## ZnK4As2 (R-3m, #166), -1% biaxial strain parallel to (0001)
PET-MAD-S 1.6 (machine-learned potential) results
lowest optical phonon frequency at Γ (imaginary shown as negative): 42.14 1/cm
average κ_L at 300 K: 1.226 W/(m K)
lattice thermal conductivity perpendicular to the c axis at 300 K: 1.316 W/(m K)
c-axis lattice thermal conductivity at 300 K: 1.045 W/(m K)
direction-averaged lattice contribution to the thermal conductivity at 300 K with every element isotopically pure: 1.230 W/(m K)

## W2TaNb (Cmm2, #35)
GGA-PBEsol results
lowest optical phonon frequency at Γ (imaginary shown as negative): 89.66 1/cm
total EPC strength λ: 0.353
mean free path l_e of conduction electrons at 300 K: 11.08 nm

## InBSb2 (P3m1, #156)
GGA-PBEsol results
lowest optical phonon frequency at Γ (imaginary shown as negative): 25.66 1/cm

## wurtzite aluminum nitride (P63mc, #186), under uniaxial strain of +1% in the [11-20] direction
GGA-PBEsol results
lowest optical phonon frequency at Γ (imaginary shown as negative): 234.2 1/cm
average κ_L at 300 K: 296.0 W/(m K)
lattice thermal conductivity perpendicular to the c axis at 300 K: 307.0 W/(m K)
c-axis lattice thermal conductivity at 300 K: 274.0 W/(m K)
direction-averaged lattice contribution to the thermal conductivity at 300 K with every element isotopically pure: 296.3 W/(m K)
expt.: unstrained AlN (P63mc): thermal conductivity 170 W/(m K) (manufacturer's data), thermal conductivity 180 W/(m K) (ceramic, sintered), thermal conductivity 285 W/(m K) (295 K)

## CaF2 (Fm-3m), +1% uniaxial strain along [001]
GGA-PBEsol results
lowest optical phonon frequency at Γ (imaginary shown as negative): 250.2 1/cm
average κ_L at 300 K: 8.999 W/(m K)
lattice thermal conductivity perpendicular to the c axis at 300 K: 8.923 W/(m K)
c-axis lattice thermal conductivity at 300 K: 9.152 W/(m K)
direction-averaged lattice contribution to the thermal conductivity at 300 K with every element isotopically pure: 9.041 W/(m K)
expt.: unstrained CaF2 (Fm-3m): thermal conductivity 9.5 W/(m K) (298 K); unstrained CaF2 (cubic, Fm-3m): thermal conductivity 9.71 W/(m K) (single crystal, 309 K); unstrained CaF2 (fluorite, Fm-3m): thermal conductivity 9.7 W/(m K) (300 K)

## AlSc3N4 (P-6m2, #187)
GGA-PBEsol results
lowest optical phonon frequency at Γ (imaginary shown as negative): 189.8 1/cm
average κ_L at 300 K: 26.35 W/(m K)
lattice thermal conductivity perpendicular to the c axis at 300 K: 19.87 W/(m K)
c-axis lattice thermal conductivity at 300 K: 39.32 W/(m K)
direction-averaged lattice contribution to the thermal conductivity at 300 K with every element isotopically pure: 26.35 W/(m K)

## MoRuTi2 (P4/mmm, #123)
GGA-PBEsol results
lowest optical phonon frequency at Γ (imaginary shown as negative): 146.5 1/cm
ab-plane electron-phonon resistivity at 300 K: 9.238 μΩ·cm
c-axis electron-phonon resistivity at 300 K: 10.75 μΩ·cm
total EPC strength λ: 0.411
mean free path l_e of conduction electrons at 300 K: 7.868 nm

## Ni2AgSi (Fm-3m)
PET-OMat-S (machine-learned potential) results
lowest optical phonon frequency at Γ (imaginary shown as negative): 163.9 1/cm

## CsCl-type ruthenium aluminide, +2.4% biaxial strain parallel to (001)
SevenNet-0 (machine-learned potential) results
lowest optical phonon frequency at Γ (imaginary shown as negative): 160.2 1/cm

## Sr3NSb (Pm-3m), on the lattice of Ca3NSb
PET-OMAD-S (machine-learned potential) results
lowest optical phonon frequency at Γ (imaginary shown as negative): 83.50 1/cm

## hexagonal close-packed rhenium
GGA-PBE results
lowest optical phonon frequency at Γ (imaginary shown as negative): 80.54 1/cm

## rock-salt sodium fluoride (Fm-3m, #225), +0.5% biaxial strain parallel to (001)
GGA-PBEsol results
lowest optical phonon frequency at Γ (imaginary shown as negative): 232.9 1/cm

## BaLi5 (P6/mmm)
GGA-PBE results
lowest optical phonon frequency at Γ (imaginary shown as negative): 69.72 1/cm

## Al2TaW (P4/mmm, #123)
r²SCAN results
lowest optical phonon frequency at Γ (imaginary shown as negative): 80.21 1/cm

## wurtzite zinc telluride (P63mc, #186), under uniaxial strain of +0.8% in the [0001] direction
GGA-PBEsol results
lowest optical phonon frequency at Γ (imaginary shown as negative): 40.42 1/cm
average κ_L at 300 K: 17.97 W/(m K)
lattice thermal conductivity perpendicular to the c axis at 300 K: 18.05 W/(m K)
c-axis lattice thermal conductivity at 300 K: 17.80 W/(m K)
direction-averaged lattice contribution to the thermal conductivity at 300 K with every element isotopically pure: 18.64 W/(m K)
expt.: unstrained ZnTe (F-43m): thermal conductivity 0.18 W/(cm K) (300 K, lattice part); unstrained ZnTe (cubic, F-43m): thermal conductivity 0.18 W/(cm K), or 18 W/(m K) (300 K)

## hexagonal tantalum diboride, -1% biaxial strain parallel to (11-20)
r²SCAN results
lowest optical phonon frequency at Γ (imaginary shown as negative): 410.6 1/cm
total EPC strength λ: 1.002
mean free path l_e of conduction electrons at 300 K: 6.267 nm

## NbHfC2 (P-6m2, #187)
r²SCAN results
lowest optical phonon frequency at Γ (imaginary shown as negative): 92.05 1/cm

## VTaN (P4/nmm, #129)
GGA-PBEsol results
lowest optical phonon frequency at Γ (imaginary shown as negative): 110.0 1/cm
ab-plane electron-phonon resistivity at 300 K: 12.07 μΩ·cm
c-axis electron-phonon resistivity at 300 K: 38.76 μΩ·cm
total EPC strength λ: 0.388
mean free path l_e of conduction electrons at 300 K: 8.223 nm

## Ru3Ag (P4/mmm)
GGA-PBE results
lowest optical phonon frequency at Γ (imaginary shown as negative): 102.5 1/cm

## GeSi2O6 (C2), +2% uniaxial strain along [100]
PET-OMat-S (machine-learned potential) results
lowest optical phonon frequency at Γ (imaginary shown as negative): 113.5 1/cm

## GaAlAs2 (P3m1), at 2 GPa
GGA-PBEsol results
lowest optical phonon frequency at Γ (imaginary shown as negative): 56.52 1/cm
average κ_L at 300 K: 31.61 W/(m K)
lattice thermal conductivity perpendicular to the c axis at 300 K: 34.02 W/(m K)
direction-averaged lattice contribution to the thermal conductivity at 300 K with every element isotopically pure: 32.01 W/(m K)
expt.: Al0.5Ga0.5As (alloy, F-43m) at ambient pressure: thermal conductivity 11 W/(m K) (alloy)

## δ-titanium hydride (Fm-3m, #225)
MACE-MPA-0 (machine-learned potential) results
lowest optical phonon frequency at Γ (imaginary shown as negative): 1049 1/cm

## HfSiO4 (I41/amd), +2.4% uniaxial strain along [100]
PET-MAD-S 1.6 (machine-learned potential) results
lowest optical phonon frequency at Γ (imaginary shown as negative): 146.4 1/cm

## sphalerite-type cadmium telluride, +1% biaxial strain parallel to (001)
LDA results
lowest optical phonon frequency at Γ (imaginary shown as negative): 146.0 1/cm